Values from experiment

formula, source, unit cell volume [Å³]
"C21H18O7 (P1, 46 atoms per cell, 293 K, diffraction)", measured, 460.9
"TlAlF4 (KAlF4 type, P4/mmm, 6 atoms per cell)", measured, 83.01
"BaFe2O4 (Cmc21, Z = 8, diffraction)", measured, 866.4
"H6C6S5 (P21/c, 68 atoms per cell, 293 K, diffraction)", measured, 925.4
"Ni2FeGa (Heusler, cubic parent phase, Fm-3m, Z = 4, 298 K)", measured, 189.2
"Al2ZnO4 (Fd-3m, 56 atoms per cell, diffraction)", measured, 528.6
"NaSmSe2 (NaFeO2 type, R-3m, hexagonal axes, Z = 3)", measured, 318.1
"C10H6Br2CuI4N2 (P-1, 25 atoms per cell, 293 K, diffraction)", measured, 454.4
"CaPtPb (Pnma, 12 atoms per cell, powder X-ray diffraction)", measured, 276.8
"GdRh2 (MgCu2 type, Fd-3m, Z = 8, Rh-rich sample)", measured, 416.8
"Li5TlO4 (P42/nmc, Z = 8, diffraction)", measured, 827.6
"V2HgO6 (Pbca, Z = 4, diffraction)", measured, 425.3
"PICl6 (P-421m, 16 atoms per cell, crystal structure determination)", measured, 487
"EuSnP (tetragonal NbCrN-type, P4/nmm, 6 atoms per cell, single crystal, x-ray diffraction)", measured, 159.7
"ThCu2 (AlB2 type (C32), P6/mmm, Z = 1, X-ray powder diffraction)", measured, 56.86
"Al (Fm-3m, 4 atoms per cell, diffraction)", measured, 66.23
"ReBiO4 (Cmcm, Z = 4, diffraction)", measured, 316.8
"AlF3 (R32, hexagonal axes, 24 atoms per cell, diffraction)", measured, 260.7
"ErMn2 (MgZn2 type (C14), P63/mmc, 12 atoms per cell)", measured, 207.8
"ErSb (Fm-3m, 8 atoms per cell, polycrystal, powder X-ray diffraction)", measured, 228.9
"Sr2Si (Pnma, Z = 4, diffraction)", measured, 398.5
"Ca3In2Ge3O12 (garnet, Ia-3d, Z = 8)", measured, 2010
"Ti3O (P-31c, Z = 4, diffraction)", measured, 219.6
"TaPd3 (P63/mmc, 40 atoms per cell, diffraction)", measured, 591.9